r2SCAN+U predicts that rhombohedral ZnMn4O8 (space group R-3m) has a phonon entropy Sph(50 K) of 13 J/(mol K), a phonon entropy Sph(100 K) of 46 J/(mol K), a phonon entropy Sph(200 K) of 133 J/(mol K), a phonon entropy Sph(298 K) of 217 J/(mol K), a phonon entropy Sph(600 K) of 408 J/(mol K) and a phonon entropy Sph(1000 K) of 566 J/(mol K).
r²SCAN predicts that monoclinic Na2HPO4 (space group P21/c) has a phonon entropy Sph(50 K) of 11.2 J/(mol K), a phonon entropy Sph(100 K) of 40.8 J/(mol K), a phonon entropy Sph(200 K) of 99.2 J/(mol K), a phonon entropy Sph(298 K) of 145.6 J/(mol K), a phonon entropy Sph(600 K) of 248.8 J/(mol K) and a phonon entropy Sph(1000 K) of 337.6 J/(mol K). Measurements on Na2HPO4 (P21/m) find a standard entropy of 35.97 cal/(mol K) (298.15 K, adiabatic calorimetry).
r2SCAN+rVV10 predicts that orthorhombic Ga2Te5 (space group Cmc21) has a phonon entropy Sph(50 K) of 58.8 J/(mol K), a phonon entropy Sph(100 K) of 137.2 J/(mol K), a phonon entropy Sph(200 K) of 242.2 J/(mol K), a phonon entropy Sph(298 K) of 308.7 J/(mol K), a phonon entropy Sph(600 K) of 428.4 J/(mol K) and a phonon entropy Sph(1000 K) of 517.3 J/(mol K).
r2SCAN+rVV10 gives monoclinic CuSO4 (space group P21/m) a phonon entropy Sph(50 K) of 12.6 J/(mol K), a phonon entropy Sph(100 K) of 36.0 J/(mol K), a phonon entropy Sph(200 K) of 78.6 J/(mol K), a phonon entropy Sph(298 K) of 114.0 J/(mol K), a phonon entropy Sph(600 K) of 195.0 J/(mol K) and a phonon entropy Sph(1000 K) of 264.0 J/(mol K). Experiment gives CuSO4 (rhombic, Pnma) a standard entropy of 109.2 J/(mol K) (298 K).
r²SCAN predicts that tetragonal PdGaCrO6 (space group P42nm) has a phonon entropy Sph(50 K) of 4.5 J/(mol K), a phonon entropy Sph(100 K) of 23.4 J/(mol K), a phonon entropy Sph(200 K) of 81.0 J/(mol K), a phonon entropy Sph(298 K) of 137.7 J/(mol K), a phonon entropy Sph(600 K) of 267.3 J/(mol K) and a phonon entropy Sph(1000 K) of 375.3 J/(mol K).
r²SCAN predicts that B-type Sm2O3 has a phonon entropy Sph(50 K) of 12.0 J/(mol K), a phonon entropy Sph(100 K) of 36.0 J/(mol K), a phonon entropy Sph(200 K) of 83.5 J/(mol K), a phonon entropy Sph(298 K) of 122.0 J/(mol K), a phonon entropy Sph(600 K) of 200.5 J/(mol K) and a phonon entropy Sph(1000 K) of 262.0 J/(mol K). When Sm2O3 (C2/m) is measured, the standard entropy is 151 J/(mol K) (298.15 K, evaluated compilation).
r²SCAN gives BaLaAgO3 (space group P21/m) a phonon entropy Sph(50 K) of 30.6 J/(mol K), a phonon entropy Sph(100 K) of 74.4 J/(mol K), a phonon entropy Sph(200 K) of 143.4 J/(mol K), a phonon entropy Sph(298 K) of 193.2 J/(mol K), a phonon entropy Sph(600 K) of 291.0 J/(mol K) and a phonon entropy Sph(1000 K) of 366.0 J/(mol K).
r2SCAN+rVV10 gives rock-salt PbTe a phonon entropy Sph(50 K) of 28.2 J/(mol K), a phonon entropy Sph(100 K) of 57.0 J/(mol K), a phonon entropy Sph(200 K) of 90.0 J/(mol K), a phonon entropy Sph(298 K) of 109.6 J/(mol K), a phonon entropy Sph(600 K) of 144.2 J/(mol K) and a phonon entropy Sph(1000 K) of 169.6 J/(mol K). Experimentally, it has a standard entropy of 110 J/(mol K) (298.15 K, evaluated compilation).
r²SCAN gives hexagonal SrRu2O6 (space group P63/mcm) a phonon entropy Sph(50 K) of 13.5 J/(mol K), a phonon entropy Sph(100 K) of 46.8 J/(mol K), a phonon entropy Sph(200 K) of 116.1 J/(mol K), a phonon entropy Sph(298 K) of 176.4 J/(mol K), a phonon entropy Sph(600 K) of 311.4 J/(mol K) and a phonon entropy Sph(1000 K) of 420.3 J/(mol K).
r²SCAN predicts that tetragonal Gd2Hf2O5S2 (space group I4/mmm) has a phonon entropy Sph(50 K) of 22 J/(mol K), a phonon entropy Sph(100 K) of 79 J/(mol K), a phonon entropy Sph(200 K) of 189 J/(mol K), a phonon entropy Sph(298 K) of 274 J/(mol K), a phonon entropy Sph(600 K) of 446 J/(mol K) and a phonon entropy Sph(1000 K) of 581 J/(mol K).
r2SCAN+U predicts that rhombohedral CaNiF6 (space group R-3) has a phonon entropy Sph(50 K) of 21.6 J/(mol K), a phonon entropy Sph(100 K) of 57.6 J/(mol K), a phonon entropy Sph(200 K) of 128.0 J/(mol K), a phonon entropy Sph(298 K) of 186.4 J/(mol K), a phonon entropy Sph(600 K) of 308.8 J/(mol K) and a phonon entropy Sph(1000 K) of 406.4 J/(mol K).
r²SCAN gives orthorhombic Ho3GaO6 (space group Cmc21) a phonon entropy Sph(50 K) of 15 J/(mol K), a phonon entropy Sph(100 K) of 56 J/(mol K), a phonon entropy Sph(200 K) of 140 J/(mol K), a phonon entropy Sph(298 K) of 212 J/(mol K), a phonon entropy Sph(600 K) of 364 J/(mol K) and a phonon entropy Sph(1000 K) of 486 J/(mol K).
r²SCAN predicts that cubic Ta6Co16Si7 (space group Fm-3m) has a phonon entropy Sph(50 K) of 38 J/(mol K), a phonon entropy Sph(100 K) of 180 J/(mol K), a phonon entropy Sph(200 K) of 487 J/(mol K), a phonon entropy Sph(298 K) of 725 J/(mol K), a phonon entropy Sph(600 K) of 1195 J/(mol K) and a phonon entropy Sph(1000 K) of 1557 J/(mol K).
r2SCAN+rVV10 gives Ba6SbP3 (space group P21/m) a phonon entropy Sph(50 K) of 88 J/(mol K), a phonon entropy Sph(100 K) of 204 J/(mol K), a phonon entropy Sph(200 K) of 356 J/(mol K), a phonon entropy Sph(298 K) of 451 J/(mol K), a phonon entropy Sph(600 K) of 623 J/(mol K) and a phonon entropy Sph(1000 K) of 750 J/(mol K).
r²SCAN predicts that Mn2GaAl (space group Pmmm) has a phonon entropy Sph(50 K) of 5.6 J/(mol K), a phonon entropy Sph(100 K) of 28.4 J/(mol K), a phonon entropy Sph(200 K) of 76.0 J/(mol K), a phonon entropy Sph(298 K) of 110.8 J/(mol K), a phonon entropy Sph(600 K) of 177.6 J/(mol K) and a phonon entropy Sph(1000 K) of 227.6 J/(mol K).
r²SCAN gives alpha-Y2Si2O7 a phonon entropy Sph(50 K) of 10 J/(mol K), a phonon entropy Sph(100 K) of 42 J/(mol K), a phonon entropy Sph(200 K) of 116 J/(mol K), a phonon entropy Sph(298 K) of 182 J/(mol K), a phonon entropy Sph(600 K) of 333 J/(mol K) and a phonon entropy Sph(1000 K) of 463 J/(mol K).
r²SCAN gives cubic Cu3Si (space group Pm-3m) a phonon entropy Sph(50 K) of 8.4 J/(mol K), a phonon entropy Sph(100 K) of 35.6 J/(mol K), a phonon entropy Sph(200 K) of 86.4 J/(mol K), a phonon entropy Sph(298 K) of 122.0 J/(mol K), a phonon entropy Sph(600 K) of 189.2 J/(mol K) and a phonon entropy Sph(1000 K) of 239.6 J/(mol K).
r²SCAN predicts that tetragonal InPO4 (space group I41/amd) has a phonon entropy Sph(50 K) of 4.8 J/(mol K), a phonon entropy Sph(100 K) of 22.8 J/(mol K), a phonon entropy Sph(200 K) of 64.2 J/(mol K), a phonon entropy Sph(298 K) of 99.6 J/(mol K), a phonon entropy Sph(600 K) of 181.2 J/(mol K) and a phonon entropy Sph(1000 K) of 250.8 J/(mol K).
r²SCAN gives LaCoIn5 (space group P4/mmm) a phonon entropy Sph(50 K) of 47.6 J/(mol K), a phonon entropy Sph(100 K) of 126.7 J/(mol K), a phonon entropy Sph(200 K) of 233.8 J/(mol K), a phonon entropy Sph(298 K) of 301.0 J/(mol K), a phonon entropy Sph(600 K) of 421.4 J/(mol K) and a phonon entropy Sph(1000 K) of 510.3 J/(mol K).
r²SCAN gives Ca2(CO3)F2 (space group Pbcn) a phonon entropy Sph(50 K) of 10.4 J/(mol K), a phonon entropy Sph(100 K) of 41.6 J/(mol K), a phonon entropy Sph(200 K) of 108.8 J/(mol K), a phonon entropy Sph(298 K) of 162.4 J/(mol K), a phonon entropy Sph(600 K) of 275.2 J/(mol K) and a phonon entropy Sph(1000 K) of 368.8 J/(mol K).
r2SCAN+rVV10 gives monoclinic Si(SO4)2 (space group C2/m) a phonon entropy Sph(50 K) of 15 J/(mol K), a phonon entropy Sph(100 K) of 43 J/(mol K), a phonon entropy Sph(200 K) of 102 J/(mol K), a phonon entropy Sph(298 K) of 157 J/(mol K), a phonon entropy Sph(600 K) of 295 J/(mol K) and a phonon entropy Sph(1000 K) of 419 J/(mol K).
r²SCAN predicts that Ca7H12Cl2 (space group P-6) has a phonon entropy Sph(50 K) of 15 J/(mol K), a phonon entropy Sph(100 K) of 78 J/(mol K), a phonon entropy Sph(200 K) of 200 J/(mol K), a phonon entropy Sph(298 K) of 302 J/(mol K), a phonon entropy Sph(600 K) of 554 J/(mol K) and a phonon entropy Sph(1000 K) of 790 J/(mol K).
r²SCAN gives orthorhombic V3AlC (space group Cmcm) a phonon entropy Sph(50 K) of 3.0 J/(mol K), a phonon entropy Sph(100 K) of 18.0 J/(mol K), a phonon entropy Sph(200 K) of 59.5 J/(mol K), a phonon entropy Sph(298 K) of 95.0 J/(mol K), a phonon entropy Sph(600 K) of 171.0 J/(mol K) and a phonon entropy Sph(1000 K) of 232.0 J/(mol K).
r²SCAN gives K3NaTh2O6 (space group C2/c) a phonon entropy Sph(50 K) of 34 J/(mol K), a phonon entropy Sph(100 K) of 107 J/(mol K), a phonon entropy Sph(200 K) of 242 J/(mol K), a phonon entropy Sph(298 K) of 342 J/(mol K), a phonon entropy Sph(600 K) of 538 J/(mol K) and a phonon entropy Sph(1000 K) of 688 J/(mol K).